Computed values

With DFT-HSE06, we obtain for AcAlV₂O₈ (P-3m1, No. 164) a computed band gap of 4.82 eV. Calculations on Ni₂GeSi (P4/nmm, No. 129) (+3% biaxial strain in the (001) plane, other dimensions held) with TASK yield a computed band gap of 0.00 eV. With DFT-HSE06, we obtain for TaMoSi₄C₆ (P3m1, No. 156) a computed band gap of 0.00 eV. With DFT-HSE06, we obtain for KF·2H₂O (Pmc2₁, No. 26) a computed band gap of 7.27 eV. Calculations on Fr₂AgScF₆ (Fm-3m, No. 225) with DFT-HSE06 yield a computed band gap of 5.55 eV. With DFT-HSE06, we obtain for IrF₄ (P2₁/c, No. 14) a computed band gap of 2.05 eV. With DD-RSH-CAM with spin-orbit coupling, we obtain for calcite-type GaBO3 (R-3c) (on the r2SCAN structure) a computed band gap of 7.99 eV. With PBEsol+D3(BJ), we obtain for Ga4Al2As3Bi3 (P3m1) a computed band gap of 0.00 eV. Calculations on LiInS₂ (Pna2₁, No. 33) with an optimally tuned hybrid with spin-orbit coupling yield a computed band gap of 4.01 eV. As measured, it has a band gap of 3.72 eV (orthorhombic wurtzite-type (beta-NaFeO2 type), single crystal, 80 K, optical absorption edge). Calculations on ZnTl2SnAs4 (I-42m) with HISS yield a computed band gap of 0.00 eV. Calculations on CaVO3 (P-1) with DFT-HSE06 yield a computed band gap of 2.89 eV. Calculations on ScCo₂Al₂ (I4/mmm, No. 139) with DFT (LDA) yield a computed band gap of 0.00 eV. Calculations on Ru₄H₃BC₁₂O₁₂ (Cm, No. 8) with DFT-HSE06 yield a computed band gap of 3.56 eV. With HSEsol, we obtain for MgTaCo₂ (Fm-3m, No. 225) a computed band gap of 0.00 eV. With AM05, we obtain for AlPO₄ (P6₄22, No. 181) (+2% biaxial strain in the (0001) plane) a computed band gap of 5.68 eV. Experimentally, unstrained AlPO4 (phase not stated) has an optical gap of 8.1 eV. Calculations on Ta2CoAl3 (R-3m) with WC yield a computed band gap of 0.00 eV. With r2SCANh, we obtain for TlNa₂CuO₂ (I4mm, No. 107) a computed band gap of 0.78 eV. Calculations on Se (C2221) (-2% uniaxial strain along [010]) with GW (G₀W₀@r2SCAN) yield a computed band gap of 1.68 eV. In the lab, unstrained Se (grey (trigonal), P3121) shows a band gap of 1.8 eV. Calculations on CsRhS2 (R3m) with AM05 yield a computed band gap of 1.03 eV. Calculations on Rb₂TeO₃ (P321, No. 150) (+1.5% biaxial strain in the (0001) plane, other dimensions held) with r2SCAN+SOC yield a computed band gap of 3.89 eV. With DFT-HSE06, we obtain for the ScO₂(010) surface (C2/m, No. 12) (5.0 Å film) a computed band gap of 3.73 eV. Calculations on ThOs4As12 (Im-3) with GW (G₀W₀@r2SCAN) yield a computed band gap of 0.61 eV. Calculations on CuAlTeSe (Cc) with HSEsol yield a computed band gap of 2.21 eV. With DFT-HSE06, we obtain for CsRbTiF₆ (P312, No. 149) a computed band gap of 7.23 eV.